Simulation summary

With r²SCAN, we obtain for Ga$_2$Ge$_7$ (space group P6$_3$/mmc, No. 194) an atomic volume of 23 Å³/atom. Calculations on NiPd$_5$Co$_6$ (space group Immm, No. 71) with PET-OMat-S (machine-learned potential) (remark: doubtful: it relaxed to a cell whose proportions differ from the given one's by over 8%) yield an atomic volume of 13 Å³/atom. With Hartree-Fock, we obtain for KSe (space group P6$_3$/mmc, No. 194) an atomic volume of 39 Å³/atom. Calculations on Ni$_3$Rh$_2$ (space group Immm, No. 71) (-1.5% biaxial strain parallel to (100)) with HSE03 yield an atomic volume of 12 Å³/atom. With r²SCAN, we obtain for 9R-BaSiO$_3$ an atomic volume of 12 Å³/atom. Calculations on SbInS3 (space group R3c) with HSE06 yield an atomic volume of 26 Å³/atom. With r²SCAN, we obtain for a random alloy of Ta0.5Hf0.5Al3 (space group I4/mmm) an atomic volume of 16 Å³/atom. With r2SCAN+rVV10, we obtain for AlSi$_4$P (space group P3m1, No. 156) an atomic volume of 20 Å³/atom. With r²SCAN, we obtain for Rb2KAg9Au6 (space group P6/mmm, No. 191) an atomic volume of 22 Å³/atom. With PBEsol, we obtain for Mo2AlN (space group P63/mmc) an atomic volume of 13 Å³/atom. With HSE06, we obtain for GaZnBa$_2$ (space group Imm2, No. 44) an atomic volume of 32 Å³/atom. With r²SCAN, we obtain for SrAu8Al4 (space group I4/mmm) an atomic volume of 18 Å³/atom. Calculations on GaIn$_5$As$_2$Sb$_4$ (space group Pm, No. 6) (-0.5% uniaxial deformation along [010]) with PET-OMAD-S (machine-learned potential) yield an atomic volume of 25 Å³/atom. Calculations on In3Ga3AlP7 (space group R3m) with PET-MAD-S 1.6 (machine-learned potential) yield an atomic volume of 23 Å³/atom. With r²SCAN, we obtain for ZnCoSb$_2$ (space group P$\bar{3}$m1, No. 164) an atomic volume of 19 Å³/atom. Calculations on Ca2Pd3Ge (space group R-3m) with r²SCAN yield an atomic volume of 19 Å³/atom. With PBEsol, we obtain for Ru$_2$Ti (space group Cmmm, No. 65) an atomic volume of 14 Å³/atom. With PET-OMAD-S (machine-learned potential), we obtain for Ta2B (space group I4/mcm) (+3% biaxial strain in the (001) plane) an atomic volume of 14 Å³/atom. Experiment gives unstrained Ta2B (I4/mcm) a volume of 13.56 Å³/atom (diffraction). With Stillinger-Weber (force field), we obtain for ordered Hg$_{0.2}$Zn$_{0.8}$Te (space group I$\bar{4}$, No. 82) an atomic volume of 29 Å³/atom. With TPSS, we obtain for NbTa$_2$ZrB$_4$ (space group Pmm2, No. 25) an atomic volume of 12 Å³/atom. With r²SCAN, we obtain for Ga$_2$PbO$_4$ (space group Ama2, No. 40) an atomic volume of 15 Å³/atom. In the lab, it shows a volume of 15.07 Å³/atom (diffraction). Calculations on Nb6GaSn (space group Pm-3, No. 200) with N12 yield an atomic volume of 18 Å³/atom. Calculations on Al$_2$Ga$_5$SbAs$_6$ (space group R3m, No. 160) with GFN1-xTB (tight binding) yield an atomic volume of 24 Å³/atom. With r²SCAN, we obtain for Ga$_2$Cu$_{13}$ (space group P$\bar{1}$, No. 2) an atomic volume of 12 Å³/atom. With r2SCAN+rVV10, we obtain for In$_4$YLi$_3$ (space group R32, No. 155) an atomic volume of 22 Å³/atom. With HSEsol, we obtain for ordered CdSe$_{0.25}$S$_{0.75}$ (space group Pmn2$_1$, No. 31) an atomic volume of 25 Å³/atom. Calculations on CuSrBaTe$_3$ (space group Cmcm, No. 63) with r2SCAN+rVV10 yield an atomic volume of 33 Å³/atom. With r²SCAN, we obtain for Cr$_8$NiCu$_3$S$_{16}$ (space group R3m, No. 160) an atomic volume of 17 Å³/atom. With PET-OMAD-S (machine-learned potential), we obtain for ZnTaSi$_2$ (space group P4/mmm, No. 123) an atomic volume of 14 Å³/atom. Calculations on IrAgCu2 (space group P4/mmm) (at 5 GPa) with HSE06 yield an atomic volume of 13 Å³/atom. With optB86b-vdW, we obtain for Pd2Hg (space group P-3m1) an atomic volume of 17 Å³/atom. Calculations on CdSiP$_2$ (space group I$\bar{4}$2d, No. 122) with HSE06+D3 yield an atomic volume of 20 Å³/atom.